DFT results

r2SCAN+rVV10 with HSE06 band edges gives the Sn-terminated orthorhombic perovskite-structured SrSnO3(010)–Ir(111) interface an n-type SBH of 1.41 eV.
DFT (r2SCAN) gives Hf2SeS2 [Immm] a theoretical band gap of 0.00 eV.
r2SCAN0 gives Al6PAs5 [P-4m2] a theoretical smallest direct gap of 2.973 eV.
optB88-vdW predicts that NaBaP3O9 [P212121] has an a-axis lattice constant of 5.741 angstrom, a unit-cell parameter b of 11.099 angstrom and a c-axis length of 12.306 angstrom. Measurements on it find a = 5.785, b = 11.055, c = 12.278 Å (diffraction, on the paper's own axes).